Computed values

formula  symmetry  system  theory  result  measured
defect chalcopyrite HgAl2Se4  I-4  -  PET-OMAD-S (machine-learned potential)  lowest optical phonon at the zone centre (negative if imaginary) 47.75 cm⁻¹; mean linear thermal expansion coefficient at 300 K 9.130 10⁻⁶/K; mean Grüneisen parameter at 300 K 0.640; heat capacity at constant pressure at 300 K 161.98 J/(mol K); entropy at 298.15 K 257.11 J/(mol K)  -
Au2BiSn  P-6m2  -  DFT (PBEsol)  lowest optical phonon at the zone centre (negative if imaginary) 56.74 cm⁻¹; mean linear thermal expansion coefficient at 300 K 13.87 10⁻⁶/K; thermal expansion coefficient across the c axis at 300 K 15.60 10⁻⁶/K; thermal expansion coefficient along the c axis at 300 K 10.40 10⁻⁶/K; mean Grüneisen parameter at 300 K 2.152; heat capacity at constant pressure at 300 K 102.08 J/(mol K)  -
wurtzite indium arsenide (InAs)  -  -  PET-OMAD-S (machine-learned potential)  lowest optical phonon at the zone centre (negative if imaginary) 41.06 cm⁻¹; mean linear thermal expansion coefficient at 300 K 6.930 10⁻⁶/K; thermal expansion coefficient across the c axis at 300 K 8.224 10⁻⁶/K; thermal expansion coefficient along the c axis at 300 K 4.341 10⁻⁶/K; mean Grüneisen parameter at 300 K 0.773; heat capacity at constant pressure at 300 K 47.86 J/(mol K)  InAs (F-43m): linear thermal expansion coefficient 4.52 10⁻⁶/K (300 K), linear thermal expansion coefficient 4.52 10⁻⁶/K (298 K), Grüneisen parameter 0.54 (298 K), heat capacity 47.8 J/(mol K) (single crystal, 298 K); InAs (zincblende, F-43m): linear thermal expansion coefficient 5.3 10⁻⁶/K
WMoSi4  P4/mmm  -  PET-OMAD-S (machine-learned potential)  lowest optical phonon at the zone centre (negative if imaginary) 150.2 cm⁻¹; mean linear thermal expansion coefficient at 300 K 7.170 10⁻⁶/K; thermal expansion coefficient across the c axis at 300 K 7.354 10⁻⁶/K; thermal expansion coefficient along the c axis at 300 K 6.801 10⁻⁶/K; mean Grüneisen parameter at 300 K 1.666; heat capacity at constant pressure at 300 K 129.90 J/(mol K)  -
BaMg$_{2}$Si$_{2}$  I4/mmm  -  DFT (PBEsol)  lowest optical phonon at the zone centre (negative if imaginary) 111.2 cm⁻¹; mean linear thermal expansion coefficient at 300 K 14.54 10⁻⁶/K; mean Grüneisen parameter at 300 K 1.398; heat capacity at constant pressure at 300 K 118.15 J/(mol K); entropy at 298.15 K 153.50 J/(mol K)  -
D022 TiAl3  I4/mmm  at 1.5 GPa  DFT (PBEsol)  lowest optical phonon at the zone centre (negative if imaginary) 206.9 cm⁻¹; mean linear thermal expansion coefficient at 300 K 9.981 10⁻⁶/K; thermal expansion coefficient across the c axis at 300 K 10.02 10⁻⁶/K; thermal expansion coefficient along the c axis at 300 K 9.897 10⁻⁶/K; mean Grüneisen parameter at 300 K 1.477; heat capacity at constant pressure at 300 K 89.36 J/(mol K)  TiAl3 (I4/mmm) at ambient pressure: linear thermal expansion coefficient 14 10⁻⁶/K, linear thermal expansion coefficient 13.5 10⁻⁶/K; TiAl3 (I4/mmm) at ambient pressure: linear thermal expansion coefficient 10.65 10⁻⁶/K (293 to 1143 K), heat capacity 98.38 J/(mol K) (298 K)
delafossite copper gallium oxide (CuGaO2)  -  at 10 GPa  PET-OMAD-S (machine-learned potential)  lowest optical phonon at the zone centre (negative if imaginary) 115.0 cm⁻¹; mean linear thermal expansion coefficient at 300 K 5.082 10⁻⁶/K; thermal expansion coefficient across the c axis at 300 K 8.036 10⁻⁶/K; thermal expansion coefficient along the c axis at 300 K -0.827 10⁻⁶/K; mean Grüneisen parameter at 300 K 0.977; heat capacity at constant pressure at 300 K 75.76 J/(mol K)  -
LuRbS$_{2}$  R-3m  -  PET-OMAD-S (machine-learned potential)  lowest optical phonon at the zone centre (negative if imaginary) 67.22 cm⁻¹; mean linear thermal expansion coefficient at 300 K 19.47 10⁻⁶/K; thermal expansion coefficient across the c axis at 300 K 23.41 10⁻⁶/K; thermal expansion coefficient along the c axis at 300 K 11.59 10⁻⁶/K; mean Grüneisen parameter at 300 K 1.544; heat capacity at constant pressure at 300 K 97.64 J/(mol K)  -
C$_{2}$HfTa  R-3m  -  DFT (PBEsol)  lowest optical phonon at the zone centre (negative if imaginary) 128.4 cm⁻¹; mean linear thermal expansion coefficient at 300 K 5.133 10⁻⁶/K; thermal expansion coefficient across the c axis at 300 K 5.050 10⁻⁶/K; thermal expansion coefficient along the c axis at 300 K 5.299 10⁻⁶/K; mean Grüneisen parameter at 300 K 1.727; heat capacity at constant pressure at 300 K 75.08 J/(mol K)  C2HfTa (alloy, Fm-3m): linear thermal expansion coefficient 7.41 10⁻⁶/K (95.7% dense, 298 to 2273 K)
cristobalite-like GeSe2  I-42d  -  DFT (PBEsol)  lowest optical phonon at the zone centre (negative if imaginary) 47.10 cm⁻¹; mean linear thermal expansion coefficient at 300 K 12.24 10⁻⁶/K; mean Grüneisen parameter at 300 K 0.398; heat capacity at constant pressure at 300 K 70.83 J/(mol K); entropy at 298.15 K 118.29 J/(mol K)  GeSe2 (amorphous): linear thermal expansion coefficient 16 10⁻⁶/K (300 to 500 K, glass, below Tg); GeSe2 (phase not stated): heat capacity 17.007 cal/(mol K) (298 K), standard entropy 112.6 J/(mol K) (298.15 K)
Al$_{2}$Ti  Cmcm  -  PET-OMAD-S (machine-learned potential)  lowest optical phonon at the zone centre (negative if imaginary) 172.5 cm⁻¹; mean linear thermal expansion coefficient at 300 K 11.74 10⁻⁶/K; mean Grüneisen parameter at 300 K 1.469; heat capacity at constant pressure at 300 K 67.86 J/(mol K); entropy at 298.15 K 73.17 J/(mol K)  -
HfSTe  F-43m  -  DFT (PBEsol)  lowest optical phonon at the zone centre (negative if imaginary) 47.24 cm⁻¹; mean linear thermal expansion coefficient at 300 K 10.73 10⁻⁶/K; mean Grüneisen parameter at 300 K 0.880; heat capacity at constant pressure at 300 K 71.28 J/(mol K); entropy at 298.15 K 113.19 J/(mol K)  -
PdTe2  P-3m1  -  PET-OMAD-S (machine-learned potential)  lowest optical phonon at the zone centre (negative if imaginary) 70.78 cm⁻¹; mean linear thermal expansion coefficient at 300 K 13.16 10⁻⁶/K; mean Grüneisen parameter at 300 K 1.744; heat capacity at constant pressure at 300 K 74.16 J/(mol K); entropy at 298.15 K 125.43 J/(mol K)  linear thermal expansion coefficient 12 10⁻⁶/K (Cd(OH)2 (C6) type, along a, 293 to 847 K, high-temperature X-ray diffraction), heat capacity 76.74 J/(mol K) (300.74 K), standard entropy 30.25 cal/(mol K) (298 K)
LuRu$_{2}$Si$_{2}$  I4/mmm  -  DFT (PBEsol)  lowest optical phonon at the zone centre (negative if imaginary) 107.4 cm⁻¹; mean linear thermal expansion coefficient at 300 K 6.635 10⁻⁶/K; mean Grüneisen parameter at 300 K 1.478; heat capacity at constant pressure at 300 K 112.20 J/(mol K); entropy at 298.15 K 141.55 J/(mol K)  -
GaIrLi$_{2}$  F-43m  -  DFT (PBEsol)  lowest optical phonon at the zone centre (negative if imaginary) 175.4 cm⁻¹; mean linear thermal expansion coefficient at 300 K 12.42 10⁻⁶/K; mean Grüneisen parameter at 300 K 1.430; heat capacity at constant pressure at 300 K 87.76 J/(mol K); entropy at 298.15 K 107.00 J/(mol K)  -
CdPb$_{2}$S$_{2}$Se  P-3m1  -  PET-OMAD-S (machine-learned potential)  lowest optical phonon at the zone centre (negative if imaginary) 48.62 cm⁻¹; mean linear thermal expansion coefficient at 300 K 23.31 10⁻⁶/K; thermal expansion coefficient across the c axis at 300 K -2.955 10⁻⁶/K; thermal expansion coefficient along the c axis at 300 K 75.84 10⁻⁶/K; mean Grüneisen parameter at 300 K 2.506; heat capacity at constant pressure at 300 K 153.12 J/(mol K)  -
C15 CaPd$_{2}$  -  -  PET-OMAD-S (machine-learned potential)  lowest optical phonon at the zone centre (negative if imaginary) 53.80 cm⁻¹; mean linear thermal expansion coefficient at 300 K 12.91 10⁻⁶/K; mean Grüneisen parameter at 300 K 1.866; heat capacity at constant pressure at 300 K 73.32 J/(mol K); entropy at 298.15 K 113.25 J/(mol K)  -
ordered Cd$_{0.5}$Zn$_{0.5}$S  P-4m2  -  PET-OMAD-S (machine-learned potential)  lowest optical phonon at the zone centre (negative if imaginary) 47.07 cm⁻¹; mean linear thermal expansion coefficient at 300 K 5.555 10⁻⁶/K; mean Grüneisen parameter at 300 K 0.647; heat capacity at constant pressure at 300 K 45.90 J/(mol K); entropy at 298.15 K 65.86 J/(mol K)  -
antifluorite lithium oxide (Li2O)  -  at 5 GPa  DFT (PBEsol)  lowest optical phonon at the zone centre (negative if imaginary) 496.3 cm⁻¹; mean linear thermal expansion coefficient at 300 K 14.74 10⁻⁶/K; mean Grüneisen parameter at 300 K 1.266; heat capacity at constant pressure at 300 K 50.67 J/(mol K); entropy at 298.15 K 32.88 J/(mol K)  Li2O (Fm-3m) at ambient pressure: linear thermal expansion coefficient 33.6 10⁻⁶/K (300 to 1280 K, mean linear coefficient), heat capacity 53.5 J/(mol K) (298 K); Li2O (cubic, Fm-3m) at ambient pressure: standard entropy 37.7 J/(mol K) (298 K)
hcp Y  P63/mmc  -  DFT (PBEsol)  lowest optical phonon at the zone centre (negative if imaginary) 87.96 cm⁻¹; mean linear thermal expansion coefficient at 300 K 7.202 10⁻⁶/K; mean Grüneisen parameter at 300 K 0.672; heat capacity at constant pressure at 300 K 25.73 J/(mol K); entropy at 298.15 K 44.37 J/(mol K)  linear thermal expansion coefficient 10.6 10⁻⁶/K (hcp, 298 K), Grüneisen parameter 1 (295 K, from tabulated expansion), heat capacity 26.5 J/(mol K) (α, 298 K), standard entropy 44.4 J/(mol K) (α, 298 K)
L21 Cu$_{2}$InSc  -  -  PET-OMAD-S (machine-learned potential)  lowest optical phonon at the zone centre (negative if imaginary) 118.5 cm⁻¹; mean linear thermal expansion coefficient at 300 K 16.67 10⁻⁶/K; mean Grüneisen parameter at 300 K 2.016; heat capacity at constant pressure at 300 K 98.16 J/(mol K); entropy at 298.15 K 146.60 J/(mol K)  -
tetragonal palladium oxide (PdO)  -  at 5 GPa  DFT (PBEsol)  lowest optical phonon at the zone centre (negative if imaginary) 160.2 cm⁻¹; mean Grüneisen parameter at 300 K 0.997; heat capacity at constant pressure at 300 K 37.78 J/(mol K); entropy at 298.15 K 39.48 J/(mol K)  PdO (P42/mmc) at ambient pressure: heat capacity 31.4 J/(mol K) (298 K), standard entropy 9.3 cal/(mol K) (298 K)
anatase hafnium oxide (HfO2)  -  -  PET-OMAD-S (machine-learned potential)  lowest optical phonon at the zone centre (negative if imaginary) 108.2 cm⁻¹; mean linear thermal expansion coefficient at 300 K 2.713 10⁻⁶/K; mean Grüneisen parameter at 300 K 0.653; heat capacity at constant pressure at 300 K 58.08 J/(mol K); entropy at 298.15 K 63.39 J/(mol K)  HfO2 (phase not stated): linear thermal expansion coefficient 5.8 10⁻⁶/K (293 to 1273 K), heat capacity 60.25 J/(mol K) (298.15 K), standard entropy 59.37 J/(mol K) (298 K)
γ-TiCu  P4/nmm  -  PET-OMAD-S (machine-learned potential)  lowest optical phonon at the zone centre (negative if imaginary) 176.2 cm⁻¹; mean linear thermal expansion coefficient at 300 K 11.12 10⁻⁶/K; mean Grüneisen parameter at 300 K 1.597; heat capacity at constant pressure at 300 K 46.94 J/(mol K); entropy at 298.15 K 59.38 J/(mol K)  -